## Cu3SbS4 [Pmn21], (110) surface, ending in CuS over S
DFT-r2SCAN results
directionally averaged tensile surface stress: -0.4 N/m

## trigonal Pt2PdTe6 [P-31m]
DFT-HSE06 results
calculated band gap including spin-orbit coupling: 0.00 eV

## triclinic Cu2BaSiSeS3 [P1]
DFT-r2SCAN results
remark: signs depend on the cell's orientation
electro-optic tensor element r13: 1.08 pm/V
electro-optic tensor element r11: -1.05 pm/V
electro-optic tensor element r23: -0.85 pm/V
electro-optic tensor element r63: 0.62 pm/V
electro-optic tensor element r41: 0.51 pm/V
electro-optic tensor element r12: -0.50 pm/V

## Cs3NaNp2O9 [P-3m1]
r2SCAN shifted to the HSE06 gap results
photon energy at which the direct absorption coefficient reaches 1 μm⁻¹: 2.98 eV
calculated excess of the optical onset over the energy gap: 0.20 eV
photon energy at which the direct absorption coefficient reaches 10 μm⁻¹: 3.72 eV
direct optical absorption coefficient α at λ = 589 nm: 0.00 per μm
limiting efficiency of a 0.5-micrometre-thick solar cell based on the direct absorption spectrum: 3.9 %

## MgHgSe2 [Pmn21]
r2SCAN and r2SCAN+rVV10 results
static k value: 12.1

## monoclinic PbScO5As [C2/c]
DFT-r2SCAN results
density-of-states mass of conduction electrons: 3.8 m0
conduction band effective density of states N_c at 300 K: 1.9e+20 per cm³
energy difference between the first and second conduction bands: 0.19 eV
valence-band hole effective mass: 1.7 m0
m_dh*: 1.9 m0
valence-band effective DOS at 300 K: 6.6e+19 per cm³

## trigonal Sn3Ge8Pb [P3m1], -2.25% equibiaxial strain in (11-20)
optPBE-vdW results
calculated E_gap: 0.00 eV

## triclinic Ba3V2O18P4 [P-1]
DFT-r2SCAN results
averaged Ba self-IFC: 80 N/m
averaged V self-IFC: 579 N/m
averaged P self-IFC: 975 N/m
averaged O self-IFC: 328 N/m

## Nb4Co2C [Fd-3m]
DFT-r2SCAN results
vibrational free energy at 50 K: 45 meV per atom
vibrational free energy at 100 K: 42 meV per atom
vibrational free energy at 200 K: 29 meV per atom
vibrational free energy at 298 K: 5 meV per atom
vibrational free energy at 600 K: -107 meV per atom
vibrational free energy at 1000 K: -314 meV per atom

## orthorhombic ZnHg3CdSe5 [Imm2]
PET-OMAD-S (machine-learned potential) results
remark: without LO-TO splitting
highest-frequency Γ mode without LO–TO splitting: 201 cm^-1

## hexagonal CuBaGe [P-6m2]
DFT-r2SCAN results
formation energy: -0.41 eV per atom

## rhombohedral SnZrHfS6 [R-3], constrained to the HfTiSnS6 lattice
DFT-HSE06 results
calculated minimum vertical band gap: 1.938 eV

## tetragonal Ag4CuCa5 [P4/mmm]
DFT-r2SCAN results
Ca 3d contribution to N(E_F) in states per eV per Ca atom: 0.86
Cu 3d contribution to N(E_F) in states per eV per Cu atom: 0.060
Ag 4d contribution to N(E_F) in states per eV per Ag atom: 0.031

## monoclinic LaTl5Se4 [C2/m]
r2SCAN+rVV10 shifted to the HSE06 gap results
long-wavelength refractive index: 3.19
ε_inf: 10.2
refractive index at 589 nm: 3.94
birefringence Δn at long wavelengths: 0.136
birefringence Δn at 589 nm: 0.282
photon energy at which the direct absorption coefficient reaches 1 μm⁻¹: 1.70 eV

## amorphous As5Te58Se37
r2SCAN+rVV10 results
remark: a learned potential made the glass
mass density: 5.27 g cm⁻³

## CrV2WN4 [P-6m2], neutral W-on-Cr antisite, 32-atom cell, from the pure elements
PET-OMat-S (machine-learned potential) results
defect formation enthalpy ΔH_f: 0.36 eV

## orthorhombic RhScP [Pnma]
DFT-r2SCAN results
remark: metallic, and in good metals electrons carry most of the heat
B/G: 1.86
v_l: 6.78 km/s
transverse elastic wave velocity v_t: 3.79 km/s
average sound speed v_avg: 4.22 km/s
Debye temperature (Θ_D): 509 K
minimum lattice thermal conductivity κ_min: 1.3 W/(m K)
observed: RhScP (P-62m): Debye temperature = 287 K (polycrystal, calorimetric, T^3 term of heat capacity)

## monoclinic ScCuNaTe3 [P2_1/m]
r2SCAN+rVV10 results
average volume per atom: 27.2 Å^3/atom

## orthorhombic HgMg6O7 [Immm]
vdW-DF-C09 results
remark: doubtful: it includes the strain energy of another functional's geometry
formation energy: -2.69 eV per atom

## ZrHfO4 [P4/nbm]
DFT-r2SCAN results
VB1–VB2 splitting: 0.00 eV

## rhombohedral BiSnAu2 [R3m]
r2SCAN+rVV10 results
bare plasma frequency ω_pl: 7.19 eV
√⟨v_F²⟩: 10.6 ×10⁵ m/s
bulk resistivity × electron mean free path: 10.5 ×10⁻¹⁶ Ω m²
ħω_p,min: 6.85 eV
largest principal value of ω_p: 7.81 eV
ρλ along the most favorable axis: 8.98 ×10⁻¹⁶ Ω m²

## tetragonal Ni2CaP2 [I4/mmm]
DFT-r2SCAN results
bare plasma frequency ω_pl: 4.74 eV
√⟨v_F²⟩: 5.49 ×10⁵ m/s
bulk resistivity × electron mean free path: 12.2 ×10⁻¹⁶ Ω m²
ħω_p,min: 4.39 eV
largest principal value of ω_p: 5.36 eV
ρλ along the most favorable axis: 10.1 ×10⁻¹⁶ Ω m²

## triclinic C16H14IN3O2 [P1]
r2SCAN with spin–orbit coupling results
VB spin splitting: 30 meV
valence-band spin-splitting strength α_v: 0.15 eV Å
conduction-band spin splitting Δ_c: 0.00 meV

## MgPd2Sb [Fm-3m]
DFT-r2SCAN results
superconducting pairing gap: 0.41 meV
relative spread of SC gap values: 73 %
London length λ_L: 45 nm
coherence length in the superconducting state: 240 nm
Sommerfeld constant γ including the electron-phonon factor (1 + λ): 5.1 mJ/(K² mol of formula units)
density of states at the Fermi level for both spins: 0.30 per eV per atom

## orthorhombic MnCaSrS3 [Pnma]
DFT-r2SCAN results
formation energy: -1.95 eV per atom

## YMgSb [I4/mmm]
r2SCAN+rVV10 results
product of resistivity and electron mean free path along the least favourable axis: 95.9 ×10⁻¹⁶ Ω m²

## TaNb5C4 [C2/m]
DFT-r2SCAN results
unscreened Drude ħω_p: 3.25 eV
lowest principal unscreened plasma frequency: 2.42 eV
lowest-energy plasmon: 22.76 eV
solar absorptance of an opaque sample: 45 %
VLT (10 nm film): 22 %
spectral extent of optical hyperbolicity: 0.00 eV

## tetragonal Ca4Se3S [P4/mmm], for T = 300 K
r2SCAN+rVV10 results
frequency at 50% cumulative lattice thermal conductivity: 75 cm^-1
frequency at 90% cumulative lattice thermal conductivity: 136 cm^-1

## Hf2IrPd [C2/m]
DFT-r2SCAN results
occupation n_5d per Hf atom: 2.9
occupied Hf 5d band center relative to the Fermi level: -2.79 eV
occupation n_5d per Ir atom: 7.9
occupied Ir 5d band center relative to the Fermi level: -3.38 eV
occupation n_4d per Pd atom: 9.2
occupied Pd 4d band center relative to the Fermi level: -3.82 eV

## trigonal HgGdNaF6 [P3]
DFT-r2SCAN results
formation energy: -3.18 eV per atom

## orthorhombic Lu2SrO4 [Cmcm]
DFT-r2SCAN results
density-of-states mass of conduction electrons: 0.70 m0
conduction band effective density of states N_c at 300 K: 1.5e+19 per cm³
energy difference between the first and second conduction bands: 0.32 eV
valence-band hole effective mass: 2.3 m0
m_dh*: 4.0 m0
valence-band effective DOS at 300 K: 2e+20 per cm³

## hexagonal SnTiHf [P-62m]
DFT-r2SCAN results
elastic shear modulus: 56.4 GPa
Young's modulus of elasticity: 147 GPa
Poisson's ratio (μ): 0.30
ρ: 9.36 g cm⁻³
hydrostatic bulk modulus: 122 GPa
universal elastic anisotropy index: 0.83